Calculated properties

Q: What does r²SCAN give for NaCuTe (space group P4/nmm)?
A: The E$_{form}$ is -0.58 eV per atom.

Task: estimate the r2SCAN+rVV10 with HSE06 band edges result for LaP(100)/InP(110), lattice match 2.
Answer: valence band offset of the film with respect to the substrate 1.08 eV and conduction band offset of the film with respect to the substrate -0.226 eV

Task: estimate the GGA-PBEsol result for MgSO$_{4}$ (space group F$\bar{4}$3m).
Answer: lowest optical phonon frequency at Γ (imaginary shown as negative) -65.68 cm-1

Q: What does G0W0+BSE give for SiSe2 (space group I-42d)?
A: The E$_{b}$^exc of the direct-exciton ground state is 0.283 eV, the energy of the lowest optically active exciton is 3.787 eV and the BSE refractive index at 589 nm is 2.557.

Q: What does r2SCAN-L give for neutral antisite Zn on the Hg sublattice (next to 3 Se and 1 Te) in HgZnSeTe (space group R3m) (32-atom cell)?
A: The calculated energy separation between the highest filled and lowest empty states is 0.134 eV.

Task: estimate the r²SCAN result for PtAg (space group Fd$\bar{3}$m) (remark: doubtful).
Answer: density of states within about 0.2 eV of the Fermi energy 0.464 states/eV per atom

Q: What does r2SCAN+rVV10 give for Ba$_{3}$Te$_{2}$S (space group P$\bar{3}$m1) (at 300 K)?
A: The median free path ℓ of the phonons that carry heat is 22 nm, the thermal-conductivity-weighted median phonon group velocity is 1.6 km/s and the median heat-carrier lifetime is 14 ps.

Task: estimate the r²SCAN result for Li$_{3}$NdBi$_{2}$ (space group P$\bar{3}$m1).
Answer: V/N 23.7 Å^3/atom
As measured, Li3NdBi2 (P-3m1) has a volume of 23.26 Å³/atom (200 K, diffraction).

Q: What does HSE give for Te vacancy in Cs2Te2 (space group Pbam)?
A: The (1-/0) CTL above the VBM is 1.53 eV, the (1-/0) CTL below the CBM is 0.30 eV, the (2-/1-) CTL above the VBM is 1.68 eV and the (2-/1-) CTL below the CBM is 0.15 eV.

Q: What does HSE give for a substitutional Si impurity at the Al site in Ca$_{3}$Al$_{2}$P$_{4}$ (space group C2/c) (remark: further charges may be stable)?
A: The (1-/1+) CTL above the VBM is 1.86 eV and the (1-/1+) CTL below the CBM is 0.07 eV.

Q: What does r2SCAN+rVV10 give for HgSnS (space group P21/m)?
A: The elastic stiffness constant C$_{46}$ is 1.0 GPa.

Q: What does r²SCAN give for CaIrSi$_{2}$ (space group Cmcm)?
A: The 5d-projected electron count per Ir site in the occupied bands is 8.3, the Ir 5d-band center vs. E$_{F}$ (occupied states) is -3.40 eV, the 3p-projected electron count per Si site in the occupied bands is 3.0 and the Si 3p-band center vs. E$_{F}$ (occupied states) is -3.75 eV.